Crystal; Space group; Case; Functional; Result; measured
wurtzite BP; P6_3mc, No. 186; external pressure of 16 GPa; LDA; "lowest optical phonon frequency at Γ (imaginary shown as negative) 205.5 cm^-1; mean linear expansion coefficient α at room temperature 1.669 10⁻⁶/K; linear thermal expansion coefficient perpendicular to the c axis at room temperature 1.603 10⁻⁶/K; linear thermal expansivity along c at room temperature 1.801 10⁻⁶/K; mean Gruneisen parameter ⟨γ⟩ (300 K) 0.544; C_p at room temperature 27.16 J/(mol K)"; "BP (F-43m) at ambient pressure: linear thermal expansion coefficient = 2.9 10⁻⁶/K (300 K), linear thermal expansion coefficient = 3.6 10⁻⁶/K (300 K), heat capacity = 29.6 J/(mol K) (300 K); BP (zincblende, F-43m) at ambient pressure: linear thermal expansion coefficient = 3.65 10⁻⁶/K"
AlB2-type HfB2; P6/mmm, No. 191; external pressure of 5 GPa; PET-OMAD-S (machine-learned potential); "lowest optical phonon frequency at Γ (imaginary shown as negative) 429.6 cm^-1; mean linear expansion coefficient α at room temperature 5.663 10⁻⁶/K; linear thermal expansion coefficient perpendicular to the c axis at room temperature 3.953 10⁻⁶/K; linear thermal expansivity along c at room temperature 9.083 10⁻⁶/K; mean Gruneisen parameter ⟨γ⟩ (300 K) 1.418; C_p at room temperature 49.77 J/(mol K)"; HfB2 (P6/mmm) at ambient pressure: linear thermal expansion coefficient = 6.6 10⁻⁶/K (mean coefficient, dilatometry), linear thermal expansion coefficient = 6.39 10⁻⁶/K (polycrystal, in the basal plane, 298 to 1023 K, high-temperature X-ray diffraction), linear thermal expansion coefficient = 6 10⁻⁶/K (along c, 300 K, high-temperature X-ray powder diffraction), heat capacity = 49.45 J/(mol K) (298 K)
Cd2HgS3; Imm2, No. 44; -; PET-OMAD-S (machine-learned potential); "lowest optical phonon frequency at Γ (imaginary shown as negative) 32.67 cm^-1; mean linear expansion coefficient α at room temperature 3.835 10⁻⁶/K; mean Gruneisen parameter ⟨γ⟩ (300 K) 0.443; C_p at room temperature 139.92 J/(mol K); entropy at 298.15 K 234.18 J/(mol K)"; -
ordered AlSb0.5P0.5; R-3m, No. 166; -; PBEsol; "lowest optical phonon frequency at Γ (imaginary shown as negative) 111.6 cm^-1; mean linear expansion coefficient α at room temperature 14.03 10⁻⁶/K; linear thermal expansion coefficient perpendicular to the c axis at room temperature 11.93 10⁻⁶/K; linear thermal expansivity along c at room temperature 18.22 10⁻⁶/K; mean Gruneisen parameter ⟨γ⟩ (300 K) 1.743; C_p at room temperature 47.88 J/(mol K)"; -
AgCuAl; P3m1; -; PET-OMAD-S (machine-learned potential); "lowest optical phonon frequency at Γ (imaginary shown as negative) 106.5 cm^-1; mean linear expansion coefficient α at room temperature 9.313 10⁻⁶/K; linear thermal expansion coefficient perpendicular to the c axis at room temperature 11.73 10⁻⁶/K; linear thermal expansivity along c at room temperature 4.475 10⁻⁶/K; mean Gruneisen parameter ⟨γ⟩ (300 K) 1.168; C_p at room temperature 70.32 J/(mol K)"; -
full-Heusler LiRhGa2; -; -; LDA; "lowest optical phonon frequency at Γ (imaginary shown as negative) 172.7 cm^-1; mean linear expansion coefficient α at room temperature 13.84 10⁻⁶/K; mean Gruneisen parameter ⟨γ⟩ (300 K) 1.918; C_p at room temperature 93.44 J/(mol K); entropy at 298.15 K 125.64 J/(mol K)"; -
Rb2PdC2; P-3m1; -; PBEsol; "lowest optical phonon frequency at Γ (imaginary shown as negative) 37.22 cm^-1; mean linear expansion coefficient α at room temperature 21.35 10⁻⁶/K; linear thermal expansion coefficient perpendicular to the c axis at room temperature 36.37 10⁻⁶/K; linear thermal expansivity along c at room temperature -8.697 10⁻⁶/K; mean Gruneisen parameter ⟨γ⟩ (300 K) 1.216; C_p at room temperature 107.85 J/(mol K)"; -
L12 ScAl3; Pm-3m, No. 221; -; PBE; "lowest optical phonon frequency at Γ (imaginary shown as negative) 230.3 cm^-1; mean linear expansion coefficient α at room temperature 13.37 10⁻⁶/K; mean Gruneisen parameter ⟨γ⟩ (300 K) 1.608; C_p at room temperature 91.96 J/(mol K); entropy at 298.15 K 96.44 J/(mol K)"; linear thermal expansion coefficient = 16 10⁻⁶/K (polycrystal, 298 to 1173 K, push-rod dilatometry)
elpasolite Cs2NaYF6; Fm-3m; -; PBEsol; "lowest optical phonon frequency at Γ (imaginary shown as negative) 65.22 cm^-1; mean linear expansion coefficient α at room temperature 30.90 10⁻⁶/K; mean Gruneisen parameter ⟨γ⟩ (300 K) 1.626; C_p at room temperature 239.5 J/(mol K); entropy at 298.15 K 352.0 J/(mol K)"; -
Zr2HfC3; I4/mmm, No. 139; -; PBEsol; "lowest optical phonon frequency at Γ (imaginary shown as negative) 152.0 cm^-1; mean linear expansion coefficient α at room temperature 5.348 10⁻⁶/K; mean Gruneisen parameter ⟨γ⟩ (300 K) 1.556; C_p at room temperature 114.18 J/(mol K); entropy at 298.15 K 107.40 J/(mol K)"; -
HfGeO4; I4_1/a, No. 88; -; PET-OMAD-S (machine-learned potential); "lowest optical phonon frequency at Γ (imaginary shown as negative) 138.3 cm^-1; mean linear expansion coefficient α at room temperature 4.859 10⁻⁶/K; mean Gruneisen parameter ⟨γ⟩ (300 K) 1.117; C_p at room temperature 109.62 J/(mol K); entropy at 298.15 K 102.66 J/(mol K)"; -
CaGaGeH; P3m1, No. 156; -; PBEsol; "lowest optical phonon frequency at Γ (imaginary shown as negative) 149.3 cm^-1; mean linear expansion coefficient α at room temperature 15.63 10⁻⁶/K; linear thermal expansion coefficient perpendicular to the c axis at room temperature 11.26 10⁻⁶/K; linear thermal expansivity along c at room temperature 24.37 10⁻⁶/K; mean Gruneisen parameter ⟨γ⟩ (300 K) 1.276; C_p at room temperature 79.00 J/(mol K)"; -